First-principles data

tetragonal YLuPSbO8 (I-4m2) was studied in PBEsol, where its static permittivity equals 14.3.
Within r2SCAN, monoclinic BaCF (C2/m) is found to have a static permittivity of 8.4.
Al4GaN5 (Immm) (-3.6% biaxial strain in the (001) plane) was studied in r2SCAN+D4, where its static permittivity equals 17.5.
rhombohedral MnTi2GeO6 (R3) was studied in r2SCAN+U and HSE06, where its static permittivity equals 32.9.
monoclinic Sr2TaNbO7 (Cm) was studied in r2SCAN, where its static permittivity equals 10.9.
Within r2SCAN, tetragonal Lu2Si2O7 (P4_32_12) is found to have a static permittivity of 9.4.
olivine-type CaYGaO4 (Pnma) was studied in r2SCAN, where its static permittivity equals 10.6.
Within GAM, orthorhombic GaAl3P4 (Pmm2) (+1.5% biaxial strain in the (100) plane, other dimensions held) is found to have a static permittivity of 10.4.
Experimentally, Y3Al5O12 (Ia-3d) has a static permittivity of 10.8 (garnet, ceramic). Y3Al5O12 garnet was studied in r2SCAN0, where its static permittivity equals 10.4.
When NdTaO4 (C2/c) is measured, the static permittivity is 18.7 (M-type fergusonite, I2/a, ceramic, 300 K, infrared reflectivity fit). M-NdTaO4 was studied in r2SCAN, where its static permittivity equals 20.0.
Within r2SCAN+U and HSE06, CsCrP2O7 (P21/c) is found to have a static permittivity of 6.4.
Within PBEsol, rhombohedral Cu3AgGa4O8 (R-3m) (remark: doubtful) is found to have a static permittivity of 11.0.
tetragonal NaAlO2 (P4_12_12) was studied in r2SCAN, where its static permittivity equals 6.0.
rhombohedral TlLuTe2 (R-3m) was studied in r2SCAN and r2SCAN+rVV10, where its static permittivity equals 20.5.
In the lab, unstrained HfSiO4 (I41/amd) shows a static permittivity of 9.71 (powder, LCR meter at 1 MHz). zircon-type HfSiO4 (+3% biaxial strain in the (001) plane, other dimensions held) was studied in r2SCAN, where its static permittivity equals 13.3.
In the lab, K2CO3 (P21/c) shows a static permittivity of 5 (at 166 kHz). Within r2SCAN, beta-K2CO3 is found to have a static permittivity of 6.7.